[PET-OMAD-S (machine-learned potential)] Ti4Fe3Re in Im-3m: linear CTE α_avg (300 K) = 8.262 ppm/°C, mode-averaged Grüneisen parameter at T = 300 K = 1.664, isobaric heat capacity Cp at T = 300 K = 183.44 J/(mol K), 298.15 K entropy = 210.16 J/(mol K)
[PET-OMAD-S (machine-learned potential)] B2 TlMg in Pm-3m, No. 221: linear CTE α_avg (300 K) = 28.59 ppm/°C, mode-averaged Grüneisen parameter at T = 300 K = 1.911, isobaric heat capacity Cp at T = 300 K = 51.04 J/(mol K), 298.15 K entropy = 95.70 J/(mol K)
[PBEsol] NaCl-type potassium iodide (KI): linear CTE α_avg (300 K) = 41.56 ppm/°C, mode-averaged Grüneisen parameter at T = 300 K = 1.605, isobaric heat capacity Cp at T = 300 K = 52.22 J/(mol K), 298.15 K entropy = 106.86 J/(mol K); vs experiment: linear thermal expansion coefficient = 43 10⁻⁶/K (rock-salt), Grüneisen parameter = 1.47 (283 K), heat capacity = 52.93 J/(mol K) (298 K), standard entropy = 106.32 J/(mol K) (298.15 K)
[PBEsol] rock salt scandium monoarsenide (ScAs), at 5 GPa: linear CTE α_avg (300 K) = 8.350 ppm/°C, mode-averaged Grüneisen parameter at T = 300 K = 1.396, isobaric heat capacity Cp at T = 300 K = 46.46 J/(mol K), 298.15 K entropy = 56.08 J/(mol K)
[PBE] bcc vanadium metal (V): linear CTE α_avg (300 K) = 8.692 ppm/°C, mode-averaged Grüneisen parameter at T = 300 K = 1.595, isobaric heat capacity Cp at T = 300 K = 24.79 J/(mol K), 298.15 K entropy = 30.78 J/(mol K); vs experiment: linear thermal expansion coefficient = 8.3 10⁻⁶/K (286 to 373 K), Grüneisen parameter = 1.29, heat capacity = 25.5 J/(mol K) (bcc, 293 K), standard entropy = 28.9 J/(mol K) (298.15 K, evaluated compilation)
[PET-OMAD-S (machine-learned potential)] rock salt potassium hydride (KH) (remark: doubtful): linear CTE α_avg (300 K) = 45.16 ppm/°C, mode-averaged Grüneisen parameter at T = 300 K = 1.381, isobaric heat capacity Cp at T = 300 K = 39.62 J/(mol K), 298.15 K entropy = 52.62 J/(mol K); vs experiment: linear thermal expansion coefficient = 39 10⁻⁶/K (293 to 673 K), heat capacity = 37.91 J/(mol K) (B1, 298 K)
[PET-OMAD-S (machine-learned potential)] B2 nickel beryllide (NiBe): linear CTE α_avg (300 K) = 10.66 ppm/°C, mode-averaged Grüneisen parameter at T = 300 K = 1.515, isobaric heat capacity Cp at T = 300 K = 39.66 J/(mol K), 298.15 K entropy = 36.26 J/(mol K)
[PBEsol] barium magnesium arsenide BaMg2As2 in C2/m, No. 12: linear CTE α_avg (300 K) = 12.62 ppm/°C, mode-averaged Grüneisen parameter at T = 300 K = 1.257, isobaric heat capacity Cp at T = 300 K = 119.20 J/(mol K), 298.15 K entropy = 172.60 J/(mol K)
[PET-OMAD-S (machine-learned potential)] Sn2Ga3Ca3GeH3 in R3, No. 146: linear CTE α_avg (300 K) = 19.23 ppm/°C, mode-averaged Grüneisen parameter at T = 300 K = 1.449, isobaric heat capacity Cp at T = 300 K = 246.8 J/(mol K), 298.15 K entropy = 361.9 J/(mol K)
[LDA] LiI in Fm-3m: linear CTE α_avg (300 K) = 41.74 ppm/°C, mode-averaged Grüneisen parameter at T = 300 K = 2.010, isobaric heat capacity Cp at T = 300 K = 51.18 J/(mol K), 298.15 K entropy = 80.26 J/(mol K); vs experiment: linear thermal expansion coefficient = 56 10⁻⁶/K (273 to 350 K), Grüneisen parameter = 2.19 (NaCl structure, from thermal data), heat capacity = 50.28 J/(mol K) (298.15 K), standard entropy = 86.7 J/(mol K) (cubic, 298 K)
[PET-OMAD-S (machine-learned potential)] tetragonal germanium(IV) oxide (GeO2): linear CTE α_avg (300 K) = 5.529 ppm/°C, mode-averaged Grüneisen parameter at T = 300 K = 1.194, isobaric heat capacity Cp at T = 300 K = 52.50 J/(mol K), 298.15 K entropy = 42.66 J/(mol K); vs experiment: linear thermal expansion coefficient = 4.51 10⁻⁶/K (tetragonal, 300 K, directional average), Grüneisen parameter = 1.166 (rutile, 293 K, thermal, from Hill average bulk modulus, ultrasonic pulse), heat capacity = 50.166 J/(mol K) (crII, 298.15 K), standard entropy = 9.5 cal/(mol K) (tetragonal, 298 K)
[PBEsol] rock salt calcium monoselenide (CaSe) in Fm-3m, No. 225: linear CTE α_avg (300 K) = 14.64 ppm/°C, mode-averaged Grüneisen parameter at T = 300 K = 1.468, isobaric heat capacity Cp at T = 300 K = 48.48 J/(mol K), 298.15 K entropy = 69.86 J/(mol K); vs experiment: heat capacity = 11.5 cal/(mol K) (298.15 K), standard entropy = 67 J/(mol K) (single crystal, 298 K)
[PBEsol] beryllium mercury sulfide BeHg3S4 in P-43m, No. 215: linear CTE α_avg (300 K) = 5.347 ppm/°C, mode-averaged Grüneisen parameter at T = 300 K = 0.647, isobaric heat capacity Cp at T = 300 K = 179.68 J/(mol K), 298.15 K entropy = 290.56 J/(mol K), linear birefringence (e-ray index minus o-ray index) = 0.000
[PBEsol] cesium potassium lanthanum sulfide CsK2La3S6 in C2/m, No. 12: linear CTE α_avg (300 K) = 15.22 ppm/°C, mode-averaged Grüneisen parameter at T = 300 K = 1.365, isobaric heat capacity Cp at T = 300 K = 290.9 J/(mol K), 298.15 K entropy = 446.8 J/(mol K)
[PBEsol] B2 YIr in Pm-3m: linear CTE α_avg (300 K) = 8.152 ppm/°C, mode-averaged Grüneisen parameter at T = 300 K = 1.693, isobaric heat capacity Cp at T = 300 K = 49.32 J/(mol K), 298.15 K entropy = 79.18 J/(mol K)
[PBEsol] indium gallium antimonide In3GaSb4 in P-43m, No. 215: linear CTE α_avg (300 K) = 5.710 ppm/°C, mode-averaged Grüneisen parameter at T = 300 K = 0.632, isobaric heat capacity Cp at T = 300 K = 193.44 J/(mol K), 298.15 K entropy = 344.72 J/(mol K)
[LDA] rock salt lithium chloride (LiCl) in Fm-3m, No. 225: linear CTE α_avg (300 K) = 36.08 ppm/°C, mode-averaged Grüneisen parameter at T = 300 K = 1.806, isobaric heat capacity Cp at T = 300 K = 48.04 J/(mol K), 298.15 K entropy = 54.52 J/(mol K); vs experiment: linear thermal expansion coefficient = 44.76 10⁻⁶/K (cubic, X-ray lattice constants), Grüneisen parameter = 1.82, heat capacity = 48.11 J/(mol K) (rock salt, 295 K), standard entropy = 59.33 J/(mol K) (298.15 K)
[PET-OMAD-S (machine-learned potential)] L12 ScAl3 in Pm-3m: linear CTE α_avg (300 K) = 14.91 ppm/°C, mode-averaged Grüneisen parameter at T = 300 K = 1.685, isobaric heat capacity Cp at T = 300 K = 91.28 J/(mol K), 298.15 K entropy = 95.64 J/(mol K); vs experiment: linear thermal expansion coefficient = 16 10⁻⁶/K (polycrystal, 298 to 1173 K, push-rod dilatometry)
[PBEsol] B4AsN3 in P-43m, No. 215: linear CTE α_avg (300 K) = 3.848 ppm/°C, mode-averaged Grüneisen parameter at T = 300 K = 1.141, isobaric heat capacity Cp at T = 300 K = 101.44 J/(mol K), 298.15 K entropy = 60.056 J/(mol K)
[PBEsol] aluminium diboride (AlB2) in P6/mmm, No. 191: linear CTE α_avg (300 K) = 9.255 ppm/°C, mode-averaged Grüneisen parameter at T = 300 K = 1.628, isobaric heat capacity Cp at T = 300 K = 48.78 J/(mol K), 298.15 K entropy = 35.94 J/(mol K); vs experiment: heat capacity = 43.64 J/(mol K) (AlB2 type), standard entropy = 34.73 J/(mol K) (298.15 K)
[PET-OMAD-S (machine-learned potential)] B2 RuTi: linear CTE α_avg (300 K) = 7.783 ppm/°C, mode-averaged Grüneisen parameter at T = 300 K = 1.793, isobaric heat capacity Cp at T = 300 K = 46.16 J/(mol K), 298.15 K entropy = 53.48 J/(mol K)
[PBEsol] D022 niobium trialuminide (NbAl3): linear CTE α_avg (300 K) = 8.697 ppm/°C, mode-averaged Grüneisen parameter at T = 300 K = 1.505, isobaric heat capacity Cp at T = 300 K = 88.44 J/(mol K), 298.15 K entropy = 88.84 J/(mol K)
[PBEsol] B1 rubidium fluoride (RbF): linear CTE α_avg (300 K) = 33.82 ppm/°C, mode-averaged Grüneisen parameter at T = 300 K = 1.656, isobaric heat capacity Cp at T = 300 K = 50.52 J/(mol K), 298.15 K entropy = 80.46 J/(mol K); vs experiment: linear thermal expansion coefficient = 27 10⁻⁶/K (rock-salt), Grüneisen parameter = 1.427 (rock salt, 300 K, pulse ultrasonic), heat capacity = 12.2 cal/(mol K), standard entropy = 78 J/(mol K) (298 K)
[PET-OMAD-S (machine-learned potential)] hafnium zirconium carbide Hf3ZrC4 in Pm-3m, No. 221: linear CTE α_avg (300 K) = 6.132 ppm/°C, mode-averaged Grüneisen parameter at T = 300 K = 1.597, isobaric heat capacity Cp at T = 300 K = 154.48 J/(mol K), 298.15 K entropy = 159.36 J/(mol K)
[PBEsol] CsCl-type rubidium bromide (RbBr) in Pm-3m, No. 221: linear CTE α_avg (300 K) = 52.00 ppm/°C, mode-averaged Grüneisen parameter at T = 300 K = 2.206, isobaric heat capacity Cp at T = 300 K = 54.52 J/(mol K), 298.15 K entropy = 107.78 J/(mol K); vs experiment: RbBr (Fm-3m): linear thermal expansion coefficient = 37.7 10⁻⁶/K (300 K), Grüneisen parameter = 1.47 (300 K), heat capacity = 52.8 J/(mol K) (298.15 K), standard entropy = 110 J/(mol K) (298 K)
[PET-OMAD-S (machine-learned potential)] strontium lead selenide SrPb3Se4 in Pm-3m, No. 221: linear CTE α_avg (300 K) = 20.97 ppm/°C, mode-averaged Grüneisen parameter at T = 300 K = 2.093, isobaric heat capacity Cp at T = 300 K = 203.92 J/(mol K), 298.15 K entropy = 397.84 J/(mol K)
[PBE] rock salt sodium iodide (NaI): linear CTE α_avg (300 K) = 48.01 ppm/°C, mode-averaged Grüneisen parameter at T = 300 K = 1.870, isobaric heat capacity Cp at T = 300 K = 53.08 J/(mol K), 298.15 K entropy = 101.10 J/(mol K); vs experiment: linear thermal expansion coefficient = 45.1 10⁻⁶/K (283 K), Grüneisen parameter = 1.71 (283 K), heat capacity = 52.1 J/(mol K) (298.15 K, evaluated compilation), standard entropy = 98.53 J/(mol K) (298 K)
[PBEsol] rock salt calcium monotelluride (CaTe): linear CTE α_avg (300 K) = 15.58 ppm/°C, mode-averaged Grüneisen parameter at T = 300 K = 1.479, isobaric heat capacity Cp at T = 300 K = 49.22 J/(mol K), 298.15 K entropy = 80.98 J/(mol K); vs experiment: standard entropy = 80.8 J/(mol K) (298 K)
[PET-OMAD-S (machine-learned potential)] In2PN in P-4m2, No. 115: linear CTE α_avg (300 K) = 6.250 ppm/°C, mode-averaged Grüneisen parameter at T = 300 K = 0.959, isobaric heat capacity Cp at T = 300 K = 86.04 J/(mol K), 298.15 K entropy = 110.56 J/(mol K)
[PBEsol] B2 BePd in Pm-3m: linear CTE α_avg (300 K) = 10.65 ppm/°C, mode-averaged Grüneisen parameter at T = 300 K = 1.906, isobaric heat capacity Cp at T = 300 K = 43.66 J/(mol K), 298.15 K entropy = 48.04 J/(mol K)
[PBEsol] cubic BAs in F-43m, at 3 GPa: linear CTE α_avg (300 K) = 3.502 ppm/°C, mode-averaged Grüneisen parameter at T = 300 K = 0.768, isobaric heat capacity Cp at T = 300 K = 33.86 J/(mol K), 298.15 K entropy = 31.12 J/(mol K); vs experiment: BAs (F-43m) at ambient pressure: Grüneisen parameter = 0.84 (300 K, from expansion and specific heat), heat capacity = 32.382 J/(mol K) (298.15 K), standard entropy = 31.5 J/(mol K) (298 K); BAs (cubic, F-43m) at ambient pressure: linear thermal expansion coefficient = 4.2 10⁻⁶/K
[PBEsol] InB3P4 in P-43m, No. 215: linear CTE α_avg (300 K) = 4.138 ppm/°C, mode-averaged Grüneisen parameter at T = 300 K = 0.752, isobaric heat capacity Cp at T = 300 K = 146.32 J/(mol K), 298.15 K entropy = 132.40 J/(mol K)